Computed values

Mg3Ni2Ga in Fd-3m was studied in r²SCAN, where its energy above hull equals 0.0 meV/atom, its cohesive energy equals 3.18 eV/atom, its states at Fermi level equals 0.42 per eV per atom, its unenhanced Sommerfeld coefficient equals 5.88 mJ/(mol K²) and its density equals 4.65 g/cm³.
Mn5Pd6Zn in Immm was studied in r²SCAN, where its energy above hull equals 5 meV/atom, its cohesive energy equals 4.07 eV/atom, its states at Fermi level equals 0.13 per eV per atom, its unenhanced Sommerfeld coefficient equals 3.6 mJ/(mol K²) and its density equals 9.28 g/cm³.
AsSb in R3m was studied in r2SCAN+rVV10, where its energy above hull equals 0.0 meV/atom, its cohesive energy equals 2.94 eV/atom, its states at Fermi level equals 0.09 per eV per atom, its unenhanced Sommerfeld coefficient equals 0.42 mJ/(mol K²), its density equals 6.31 g/cm³ and its formation energy with spin-orbit coupling equals -0.009 eV/atom. In experiments on AsSb (hexagonal, R-3m), the density is 6 g/cm³ (298 K).
Within r²SCAN, Al₂Ca₅Ga in I4/mcm is found to have an energy above hull of 46 meV/atom, a cohesive energy of 2.82 eV/atom, a states at Fermi level of 0.63 per eV per atom, an unenhanced Sommerfeld coefficient of 11.92 mJ/(mol K²) and a density of 2.21 g/cm³.
delafossite CoPdO2 in R-3m was studied in r²SCAN, where its energy above hull equals 0.0 meV/atom, its cohesive energy equals 4.70 eV/atom, its states at Fermi level equals 0.12 per eV per atom, its unenhanced Sommerfeld coefficient equals 1.16 mJ/(mol K²) and its density equals 8.01 g/cm³. Measurements on CoPdO2 (R-3m) find a Sommerfeld coefficient of 1.28 mJ/(mol K²).
Within r2SCAN+U, Ba3Mn2O6 in I4/mmm is found to have an energy above hull of 56 meV/atom, a states at Fermi level of 0.15 per eV per atom, an unenhanced Sommerfeld coefficient of 4.0 mJ/(mol K²) and a density of 6.05 g/cm³.
Within r2SCAN+rVV10, Sb₁₀Se₃ in R3̄m is found to have an energy above hull of 18 meV/atom, a cohesive energy of 2.87 eV/atom, a states at Fermi level of 0.08 per eV per atom, an unenhanced Sommerfeld coefficient of 2.3 mJ/(mol K²), a density of 6.31 g/cm³ and a formation energy with spin-orbit coupling of -0.091 eV/atom.
Within r²SCAN, Fe₃Ni in Cmmm is found to have an energy above hull of 38 meV/atom, a cohesive energy of 4.69 eV/atom, a states at Fermi level of 0.71 per eV per atom, an unenhanced Sommerfeld coefficient of 6.72 mJ/(mol K²) and a density of 8.18 g/cm³.
Within r²SCAN, MgIr in Pm-3m is found to have an energy above hull of 107 meV/atom, a cohesive energy of 4.71 eV/atom, a states at Fermi level of 0.75 per eV per atom, an unenhanced Sommerfeld coefficient of 3.52 mJ/(mol K²), a density of 12.19 g/cm³ and a formation energy with spin-orbit coupling of -0.273 eV/atom.
YbIr in Pm-3m was studied in r²SCAN, where its energy above hull equals 61 meV/atom, its cohesive energy equals 5.20 eV/atom, its states at Fermi level equals 1.67 per eV per atom, its unenhanced Sommerfeld coefficient equals 7.88 mJ/(mol K²), its density equals 16.03 g/cm³ and its formation energy with spin-orbit coupling equals -0.642 eV/atom.
AgAl₄Zn₇ in P3̄m1 was studied in r²SCAN, where its energy above hull equals 33 meV/atom, its cohesive energy equals 2.28 eV/atom, its states at Fermi level equals 0.26 per eV per atom, its unenhanced Sommerfeld coefficient equals 7.4 mJ/(mol K²) and its density equals 6.13 g/cm³.
Within r2SCAN+rVV10, AsTe₅Zr₄ in C2/m is found to have an energy above hull of 23 meV/atom, a cohesive energy of 5.06 eV/atom, a states at Fermi level of 0.37 per eV per atom, an unenhanced Sommerfeld coefficient of 8.6 mJ/(mol K²), a density of 6.57 g/cm³ and a formation energy with spin-orbit coupling of -1.108 eV/atom.